formula, space group, system, functional, remark, electron effective mass [electron masses], experimental value
rock-salt NaBr, Fm-3m, ε_biax = -1% in the (110) plane, SCAN, -, 0.33, -
K4CdSb2, R-3m, -, GGA-PBEsol, -, 0.22, -
Ag2PdCl4, Cmce, -, r²SCAN, -, 3.65, -
zinc-blende CuCl, F-43m, -, LDA, -, 0.20, electron mass = 0.5 m_e (quoted handbook value)
hafnon (HfSiO4), -, -, GLLB-SC, doubtful, 2.26, -
YScGaN3, P3m1, ε_biax = -0.75% in the (0001) plane, rVV10, -, 0.37, -
K3NaI4, Pm-3m, -, GGA-PBEsol, -, 0.33, -
AlBNP, P3m1, "ε_[11-20] = +1%, uniaxial", LDA, -, 0.42, -
MnAlSi, Fdd2, -, r²SCAN+rVV10, -, 1.10, -
In2YAlN4, Cm, -, LAK, -, 0.19, -
Rb2SiF6, Fm-3m, lattice fixed to that of K2SiF6, GGA-PBE, -, 0.53, -
CsSrCl3, Pm-3m, lattice fixed to that of CsCdCl3, mBJ, -, 0.62, -
rock-salt BaSe, Fm-3m, -, GGA-PBEsol, -, 0.38, -
Cd2STe, P-4m2, -, GGA-PBEsol, -, 0.06, -
Ba3Zr2S7, I4/mmm, "-2.4% biaxial strain in the (001) plane, other dimensions held", r²SCAN+D3(BJ)-ATM, -, 0.24, -
In2Al2S5O, C2, -, WC, -, 0.14, -